First-principles data

trigonal Na3SbTe3 (P31m, No. 157) | r²SCAN+rVV10 | calculated electronic band gap 1.4 eV
tetragonal ZnCa2Si2O7 (P-42_1m, No. 113) | r²SCAN | net magnetic moment μ 0.0 Bohr magnetons per atom
Mg2NbN3 (P-3m1) | r²SCAN | V/N 11 A^3/atom
tetragonal Al2SeS2 (I4_1md, No. 109) | PBE with ACBN0's U's | mean Hubbard parameter U for the p states of the most electronegative anion (ACBN0) 3.8 eV
orthorhombic ytterbium dibromide (Pnnm, No. 58) | r²SCAN+rVV10 | smallest eigenvalue of the κL tensor at room temperature (r2SCAN-BTE) 0.93 W/m·K | proportion of κ_lat due to interband phonon tunnelling at room temperature (r2SCAN with vdW interactions) 8 % | mode-averaged phonon linewidth normalized by frequency at room temperature in r2SCAN with van der Waals corrections 3.9 % | r2SCAN Boltzmann-transport lattice thermal conductivity anisotropy (highest/lowest direction) at room temperature 1.31 | κ-weighted median phonon MFP (r2SCAN, BTE, 300 K) 12.7 nm | isotope-pure κph at room temperature, averaged over directions (BTE, r2SCAN) 1.08 W/m·K
BaSn2O3 (R-3m) | an optimally tuned hybrid (PBE-based) | tuned amount of Fock exchange in the short range 37.2 % | spread of the WF selected for tuning 3.97 Å²
triclinic Hg15Mn2O3 (P1, No. 1) | r²SCAN | V/N 22 A^3/atom
orthorhombic CoSrN (Cmcm, No. 63) | r²SCAN+rVV10 | V/N 18 A^3/atom
CaF2-type cobalt disilicide, uniaxial strain ∥ [001]: +1.5%, transverse dimensions constant | GFN1-xTB (tight binding) | lowest optical-branch frequency at the BZ center (negative for an imaginary mode) 280.1 cm^-1
hexagonal PtCs6S2 (P-62m, No. 189) | r²SCAN+rVV10 | net magnetic moment μ 0.0 Bohr magnetons per atom
tetragonal lanthanum orthoniobate (I4_1/a, No. 88), start: r²SCAN | GW (G₀W₀@r²SCAN) | calculated electronic band gap 6.3 eV [measured: LaNbO4 (monoclinic fergusonite, C2/c): band gap = 4.35 eV (powder, UV-vis diffuse reflectance)]
K2TiO2F2 (Fmm2) | r²SCAN+rVV10 | lowest zone-center optical phonon frequency 139 cm^-1 | highest optical phonon frequency for q → 0 including the nonanalytic term 784 cm^-1
trigonal ZrSiC2 (P3m1, No. 156) | revTPSS | hole effective mass (harmonic mean over directions) 0.772 m₀
Bi2WO6 (Aea2) | r²SCAN | formation energy -1.8 eV/atom [measured: Bi2WO6 (Pca21): formation enthalpy = -1441 kJ/mol, or -1.659 eV/atom (oxide-melt solution calorimetry)]
trigonal ReV2O6 (P-31m, No. 162) | r²SCAN | density 7.07 g/cm^3 | formation energy with respect to competing phases 39 meV per atom | E_coh per atom 6.04 eV/atom | density of states at the Fermi level 0.37 per eV per atom
rhombohedral InMgF3 (R-3, No. 148) | HSE | calculated electronic band gap 1.7 eV